First-principles data

| formula | space group | system | theory | result | observed |
|---|---|---|---|---|---|
| BiPtTe | P3m1 | - | r2SCAN+rVV10 | ρ_calc 11.40 g/cm3; decomposition energy ΔE_d (compound minus competing phases) 12 meV/atom; cohesive energy (E_coh) 4.08 eV/atom; D(E_F) 0.46 per eV per atom | BiPtTe (maslovite, Pa-3): density 11.81 g/cm³ (calculated from X-ray cell) |
| SrIn3 | Pm-3m | - | DFT (PBEsol) | mean atomic volume 26.9 Å³/atom | - |
| BaPb₃Cl₈ | Pm | - | r2SCAN+rVV10 | maximum phonon frequency ω_max at the Gamma point (no NAC) 224 cm^-1; wavenumber of the most intense Raman band in the 120–400 cm⁻¹ region 170 cm^-1; dS/dΩ of the strongest Raman line within 120–400 cm⁻¹ 128.6 10⁻⁹ per cm and steradian; combined scattering efficiency of all Raman peaks from 120 to 400 cm⁻¹ (longitudinal optical phonons omitted) 723.0 10⁻⁹ per cm and steradian; area of the most intense Raman band in the 120–400 cm⁻¹ range as a percentage of the full-spectrum area 13 % | - |
| ordered Cs₀.₅K₀.₅O | Imm2 | - | r2SCAN meta-GGA | ρ_calc 3.67 g/cm3; decomposition energy ΔE_d (compound minus competing phases) 30 meV/atom; cohesive energy (E_coh) 2.94 eV/atom | - |
| rocksalt calcium selenide | - | - | GW (G0W0 from LDA) | computed VBM–CBM gap 3.35 eV | band gap 3.85 eV (NaCl type, single crystal, 2 K, indirect, X conduction band to Gamma valence band) |
| SO₂Cl₂ (sulfuryl chloride) | Fdd2 | - | r2SCAN+rVV10 | net spin moment 0.00 μB per atom | - |
| Cs₂Be₂O₃ | P6/mmm | - | r2SCAN meta-GGA | net spin moment 0.00 μB per atom | - |
| CdHgI4 | P-4m2 | - | PBE+D3 | reciprocal of the direction-averaged inverse hole effective mass 0.624 m₀ | - |
| Mo₃ReS₈ | Pmm2 | neutral Mo self-interstitial (Moᵢ), 24-atom host supercell, chemical potentials taken from the elemental phases | PBE+D3(BJ) | formation energy E_f 1.64 eV | - |
| fluorite-type AuGa₂ | - | -2.4% strain applied along the [001] axis | r2SCAN meta-GGA | min. optical phonon freq. at Γ (imag. as negative) 134.3 cm^-1 | - |
| CsMgFeSe₃ | Cmcm | - | r2SCAN+rVV10 | ρ_calc 4.48 g/cm3; decomposition energy ΔE_d (compound minus competing phases) 57 meV/atom; cohesive energy (E_coh) 3.69 eV/atom | - |
| LiIrS2 | P-3m1 | temperature: 300, bands: hse06, carriers: holes, doping: 19 | AMSET without the carriers' screening of phonons (r2SCAN's bands fitted to HSE06's, with spin-orbit coupling) | μ_h (AMSET, 300 K) 41 cm² V⁻¹ s⁻¹; μ_h (AMSET, 300 K, second-best axis) 51 cm² V⁻¹ s⁻¹; POP share of the total hole scattering rate at 300 K (pure crystal) 91 %; Fröhlich scattering rate for holes in the pristine material at 300 K 42.1 per ps; hole mobility at p = 10¹⁹ cm⁻³ and 300 K (AMSET) 24 cm² V⁻¹ s⁻¹; AMSET-predicted p-type electrical conductivity at a carrier density of 10¹⁹ cm⁻³ and T = 300 K 39 S/cm | - |
| Na₃Fe₅O₉ | C2/c | - | r2SCAN+U | mean atomic volume 12.6 Å³/atom | volume 12.59 Å³/atom (diffraction) |
| K₂MgSn | Cmcm | - | r2SCAN meta-GGA | ρ_calc 2.35 g/cm3; decomposition energy ΔE_d (compound minus competing phases) -36 meV/atom; cohesive energy (E_coh) 1.92 eV/atom | - |
| alpha-germanium telluride | R3m | (11-20)-plane biaxial strain: +1% | RPBE | mean atomic volume 29.8 Å³/atom | unstrained GeTe (Fm-3m): volume 26.81 Å³/atom (diffraction) |
| BaNi₂TeO₆ | P312 | - | r2SCAN+U | net spin moment 0.40 μB per atom | - |
| Ruddlesden–Popper Sr₃V₂O₇ | - | - | r2SCAN meta-GGA | net spin moment 0.17 μB per atom | - |
| β-LiAl | Fd-3m | +3% uniaxial strain along [111] | r2SCAN meta-GGA | room-temperature resistivity 32.5 uOhm cm | unstrained LiAl (Fd-3m): resistivity 21 μΩ cm (295 K) |
| Ba2NF | R-3m | - | DFT (PBEsol) | min. optical phonon freq. at Γ (imag. as negative) 42.01 cm^-1 | - |
| Tl₃MnFeSe₄ | C2 | - | r2SCAN meta-GGA | ρ_calc 6.76 g/cm3; cohesive energy (E_coh) 3.27 eV/atom | - |
| Cs₂LiRhF₆ | Fm-3m | - | r2SCAN+rVV10 | formation energy per atom -2.67 eV/atom | - |
| LaCo₃ | R-3m | - | DFT (PBE) | largest site-resolved magnetic moment 1.51 μ_B; volume magnetization μ_0M 0.00 T; magnitude of the spin polarisation of the Fermi-level density of states 0.0 %; E(lowest non-FM order) − E(FM) -7 meV per magnetic atom | - |
| fluorite calcium fluoride | - | (001)-plane biaxial strain: -2% | DFT (PBEsol) | mean atomic volume 12.9 Å³/atom | unstrained CaF2 (Fm-3m): volume 13.59 Å³/atom (diffraction) |
| Fr₂SnAs₂ | Ibam | - | r2SCAN meta-GGA | computed minimum direct energy gap 1.24 eV | - |
| InTi4N3 | P63/mmc | - | DFT (PBEsol) | mean atomic volume 11.6 Å³/atom | - |
| ordered Mg₀.₅Zn₀.₅WO₄ | P2 | (001)-plane biaxial strain: -2% | PBE0@PBE | computed direct band gap 5.630 eV | - |
| 1T'-molybdenum ditelluride | - | two-dimensional structure, number of layers: 2 | PBE+D3(BJ) | cleavage energy 0.61 J/m^2 | - |
| zinc-blende InP | F-43m | +2.4% uniaxial strain along [110] | PBE+D3 | average electron effective mass 0.05 m₀ | unstrained InP (F-43m): electron mass 0.077 m_e (conductivity) |
| ordered Mg₀.₅Cd₀.₅Cl₂ | - | two-dimensional structure | HSE06@PBE | computed direct band gap 5.810 eV | - |
| SClF | P2₁ | - | r2SCAN+D4 | formation energy per atom -0.69 eV/atom | - |
| CaCo₁₂B₆ | R-3m | double counting: fixed, kelvin: 600 | PBEsol+DMFT at 600 K with a fixed double counting | proportion of states on the magnetic ions at the poorer edge of the DMFT band gap, defined as 0 if the gap is absent or set by a broad band 0.0 % | - |
| Li₂Mn₂O₅ | P-1 | - | r2SCAN+U | mean atomic volume 9.1 Å³/atom | - |